DFT results

Crystal; Symmetry; Theory; Result; observed
strontium palladium antimonide (SrPdSb2); Cmcm; r²SCAN+rVV10; "E_above_hull 18 meV/atom; E_coh per atom 3.81 eV per atom; D(EF) 0.36 per eV per atom; bare linear specific-heat coefficient γb 3.36 mJ/(mol K²); density ρ 6.83 g/cm3; spin-orbit-corrected formation energy per atom -0.808 eV per atom"; -
Ti-Co compound TiCo; P4/mmm; PBEsol+DMFT; electronic specific heat coefficient Cel/T 10.972 mJ/(mol K²); -
Pt2SbAs; P3m1; r²SCAN; "E_above_hull 95 meV/atom; E_coh per atom 4.56 eV per atom; D(EF) 0.37 per eV per atom; bare linear specific-heat coefficient γb 3.52 mJ/(mol K²); density ρ 11.36 g/cm3; spin-orbit-corrected formation energy per atom -0.344 eV per atom"; -
copper cobalt tin sulfide (CuCo3Sn2S8); Imm2; r²SCAN; "E_above_hull 38 meV/atom; E_coh per atom 3.92 eV per atom; D(EF) 0.12 per eV per atom; bare linear specific-heat coefficient γb 3.9 mJ/(mol K²); density ρ 4.89 g/cm3; spin-orbit-corrected formation energy per atom -0.472 eV per atom"; -
Ta-Cr-Fe compound Ta5Cr4Fe; P4/mmm; r²SCAN; "E_above_hull 66 meV/atom; E_coh per atom 5.80 eV per atom; D(EF) 0.64 per eV per atom; bare linear specific-heat coefficient γb 15.0 mJ/(mol K²); density ρ 13.21 g/cm3; spin-orbit-corrected formation energy per atom 0.030 eV per atom"; -
hexagonal TaSi2; -; r²SCAN; "volume V at room temperature 14.53 Å3/atom; ρ(300 K) 9.03 g/cm3; static bulk modulus 194 GPa; bulk modulus at 0 K 191 GPa; bulk modulus at room temperature 188 GPa; Cp(300 K) 66.6 J/(mol K)"; volume = 14.47 Å³/atom (diffraction), density = 9.1 g/cm³ (ceramic, 298 K), bulk modulus = 192.5 GPa (295 K, resonant ultrasound spectroscopy), heat capacity = 65.34 J/(mol K) (298.15 K)
C6H4Br2; P21/c; r²SCAN+rVV10; "vibrational entropy at 50 K 37 J/(mol K); vibrational entropy at 100 K 76 J/(mol K); vibrational entropy at 200 K 133 J/(mol K); vibrational entropy at 298 K 180 J/(mol K); vibrational entropy at 600 K 296 J/(mol K); vibrational entropy at 1000 K 410 J/(mol K)"; -
Ba-Sr-In compound BaSr2In2; P4/mbm; r²SCAN; "E_above_hull 63 meV/atom; E_coh per atom 2.51 eV per atom; D(EF) 0.73 per eV per atom; bare linear specific-heat coefficient γb 8.60 mJ/(mol K²); density ρ 4.50 g/cm3"; -
BaFe2(P2O7)2; P-1; r²SCAN+U; "vibrational entropy at 50 K 25 J/(mol K); vibrational entropy at 100 K 86 J/(mol K); vibrational entropy at 200 K 223 J/(mol K); vibrational entropy at 298 K 342 J/(mol K); vibrational entropy at 600 K 622 J/(mol K); vibrational entropy at 1000 K 865 J/(mol K)"; -
Ta-Tc compound TaTc; Pm-3m; a learned potential, harmonic, on a structure that the potential relaxed and DFT didn't; "first phononic band gap edge ratio from a machine-learned interatomic potential (upper/lower, 1 when there is no gap) 1; ZPE (MLIP) 34.3 meV/atom; vibrational entropy at 298 K from a machine-learning potential 60.0 J/(mol K)"; -
ZnMnCrS4; Imma; r²SCAN; "E_above_hull 26 meV/atom; E_coh per atom 3.84 eV per atom; D(EF) 0.27 per eV per atom; bare linear specific-heat coefficient γb 4.48 mJ/(mol K²); density ρ 3.93 g/cm3"; -
Al5AsSb4; I-4m2; PET-OMAD-S (machine-learned potential); "lowest ω_opt(Γ) (< 0 if imaginary) 53.21 cm⁻¹; average linear CTE at room temperature 1.797 ×10⁻⁶ K⁻¹; Gruneisen gamma at room temperature 0.215; isobaric heat capacity Cp at room temperature 226.8 J/(mol K); standard entropy at 298.15 K 330.7 J/(mol K)"; -
zirconium platinum silicide (ZrPtSi); Pnma; r²SCAN; "lowest ω_opt(Γ) (< 0 if imaginary) 77.14 cm⁻¹; average linear CTE at room temperature 7.841 ×10⁻⁶ K⁻¹; Gruneisen gamma at room temperature 2.018; isobaric heat capacity Cp at room temperature 68.67 J/(mol K); standard entropy at 298.15 K 87.78 J/(mol K)"; -
Cu-Au compound Cu2Au3; C2/m; r²SCAN; "E_above_hull 23 meV/atom; E_coh per atom 3.64 eV per atom; D(EF) 0.28 per eV per atom; bare linear specific-heat coefficient γb 3.25 mJ/(mol K²); density ρ 15.63 g/cm3; spin-orbit-corrected formation energy per atom -0.037 eV per atom"; -
Ru-Co-Pt-Ni compound Ru2Co2PtNi; P4/mmm; PBEsol+DMFT; electronic specific heat coefficient Cel/T 125.04 mJ/(mol K²); -
V-Rh-Pt compound V2Rh5Pt5; C2/m; r²SCAN; "E_above_hull 10 meV/atom; E_coh per atom 5.78 eV per atom; D(EF) 0.88 per eV per atom; bare linear specific-heat coefficient γb 24.8 mJ/(mol K²); density ρ 15.55 g/cm3; spin-orbit-corrected formation energy per atom -0.364 eV per atom"; -
scandium iron germanide (ScFeGe); Pnma; r²SCAN; "E_above_hull 12 meV/atom; E_coh per atom 4.77 eV per atom; D(EF) 0.63 per eV per atom; bare linear specific-heat coefficient γb 4.44 mJ/(mol K²); density ρ 5.89 g/cm3"; -
Mn-Rh-Pt compound Mn6Rh5Pt; Immm; r²SCAN; "E_above_hull 10 meV/atom; E_coh per atom 4.83 eV per atom; D(EF) 0.52 per eV per atom; bare linear specific-heat coefficient γb 14.8 mJ/(mol K²); density ρ 10.15 g/cm3; spin-orbit-corrected formation energy per atom -0.470 eV per atom"; -
In-Pd-Bi compound InPd4Bi3; Imm2; PBEsol+DMFT; electronic specific heat coefficient Cel/T 8.144 mJ/(mol K²); -
Sc2VMoGa2; P-4m2; PBEsol+DMFT; electronic specific heat coefficient Cel/T 21.990 mJ/(mol K²); -
barium hafnium zirconium oxide (Ba2HfZrO6); Fm-3m; r²SCAN, quasi-harmonic to first order, at constant pressure, with the electrons' part, if any; Cp(300 K) from r2SCAN 210 J/(mol K); -
Mn; I-43m; r²SCAN; "E_above_hull 119 meV/atom; E_coh per atom 3.11 eV per atom; D(EF) 0.92 per eV per atom; bare linear specific-heat coefficient γb 2.17 mJ/(mol K²); density ρ 6.38 g/cm3"; cohesive energy = 67 kcal/mol (300 K), Sommerfeld coefficient = 13.8 mJ/(mol K²) (α), density = 7.42 g/cm³ (from specific gravity)
Er-Co-In compound ErCo2In; Pmma; PBEsol, harmonic, at constant volume; PBEsol harmonic phonon heat capacity CV at 298 K 95.6 J/(mol K); -
Mo6SbAs; Pm-3; PBEsol+DMFT; electronic specific heat coefficient Cel/T 13.408 mJ/(mol K²); -
Hf5NbSi4; P4/m; r²SCAN; "E_above_hull 3 meV/atom; E_coh per atom 6.54 eV per atom; D(EF) 0.52 per eV per atom; bare linear specific-heat coefficient γb 12.3 mJ/(mol K²); density ρ 10.37 g/cm3; spin-orbit-corrected formation energy per atom -0.853 eV per atom"; -
SrCa4Ga2; P21/m; r²SCAN; "E_above_hull 56 meV/atom; E_coh per atom 2.55 eV per atom; D(EF) 0.48 per eV per atom; bare linear specific-heat coefficient γb 7.98 mJ/(mol K²); density ρ 2.70 g/cm3"; -
Sc-Ru-Zn compound Sc2RuZn4; P4/nmm; r²SCAN; "E_above_hull 0.0 meV/atom; E_coh per atom 3.33 eV per atom; D(EF) 0.12 per eV per atom; bare linear specific-heat coefficient γb 2.03 mJ/(mol K²); density ρ 6.72 g/cm3"; -
Ta4CN; C2/m; r²SCAN; "E_above_hull 47 meV/atom; E_coh per atom 8.20 eV per atom; D(EF) 0.38 per eV per atom; bare linear specific-heat coefficient γb 5.34 mJ/(mol K²); density ρ 15.29 g/cm3; spin-orbit-corrected formation energy per atom -0.833 eV per atom"; -
ZrGeO4; I41/a; r²SCAN; "vibrational entropy at 50 K 3.0 J/(mol K); vibrational entropy at 100 K 17.4 J/(mol K); vibrational entropy at 200 K 57.6 J/(mol K); vibrational entropy at 298 K 94.8 J/(mol K); vibrational entropy at 600 K 181.2 J/(mol K); vibrational entropy at 1000 K 252.6 J/(mol K)"; -
rhombohedral CuTi2S4; -; r²SCAN; "E_above_hull 22 meV/atom; E_coh per atom 4.92 eV per atom; D(EF) 0.41 per eV per atom; bare linear specific-heat coefficient γb 6.79 mJ/(mol K²); density ρ 3.87 g/cm3"; CuTi2S4 (Fd-3m): Sommerfeld coefficient = 23.87 mJ/(mol K²) (below 10 K, by relaxation calorimetry, on a polycrystal)
K2PbO3; Cmc21; r²SCAN; "vibrational entropy at 50 K 22.2 J/(mol K); vibrational entropy at 100 K 63.0 J/(mol K); vibrational entropy at 200 K 130.8 J/(mol K); vibrational entropy at 298 K 180.0 J/(mol K); vibrational entropy at 600 K 277.2 J/(mol K); vibrational entropy at 1000 K 352.2 J/(mol K)"; -
Cd2(SO4)(OH)2; C2/c; r²SCAN; "constant-volume heat capacity at 50 K 45 J/(mol K); constant-volume heat capacity at 100 K 86 J/(mol K); constant-volume heat capacity at 200 K 140 J/(mol K); constant-volume heat capacity at 298 K 175 J/(mol K); constant-volume heat capacity at 600 K 226 J/(mol K); constant-volume heat capacity at 1000 K 248 J/(mol K)"; -